First-principles data

ZnCr2TiO6 (R3) / r2SCAN+U / Curie temperature T<sub>C</sub> 28 K / T<sub>MFA</sub> 40 K / Weiss temperature 40 K / energy width of the spin-wave spectrum 13 meV / magnon stiffness 15 meV Å² / A<sub>exch</sub> 0.36 pJ/m
MgMnV<sub>4</sub>O<sub>12</sub> (P1, #1) / r2SCAN+U / Curie temperature T<sub>C</sub> 43 K / T<sub>MFA</sub> 102 K / Weiss temperature 50 K / energy width of the spin-wave spectrum 66 meV / magnon stiffness 28 meV Å² / A<sub>exch</sub> 0.29 pJ/m
K<sub>3</sub>Bi<sub>2</sub>TiTe<sub>6</sub> (C2/m, #12) / r2SCAN+rVV10 / Curie temperature T<sub>C</sub> 8.2 K / T<sub>MFA</sub> 20 K / Weiss temperature 20 K / energy width of the spin-wave spectrum 20 meV
Mn2VO6 (P42/mnm) / r2SCAN+U / Curie temperature T<sub>C</sub> 153 K / T<sub>MFA</sub> 281 K / Weiss temperature 79 K / energy width of the spin-wave spectrum 295 meV / magnon stiffness 47 meV Å² / A<sub>exch</sub> 1.6 pJ/m
Y2Mn2O7 (Fd-3m) / r2SCAN+U / Curie temperature T<sub>C</sub> 56 K / T<sub>MFA</sub> 89 K / Weiss temperature 89 K / energy width of the spin-wave spectrum 21 meV / magnon stiffness 30 meV Å² / A<sub>exch</sub> 0.59 pJ/m [experiment: Curie temperature 15 K (pyrochlore, atypical ferromagnet, long-range order uncertain, DC susceptibility), Curie-Weiss temperature 52.2 K (by magnetic susceptibility, on a powder)]
CrOCl (Pmmn, #59) / r2SCAN+U+rVV10 / Curie temperature T<sub>C</sub> 55 K / T<sub>MFA</sub> 127 K / Weiss temperature 127 K / energy width of the spin-wave spectrum 37 meV [experiment: Curie-Weiss temperature 19.2 K (from the magnetic susceptibility, on a single crystal)]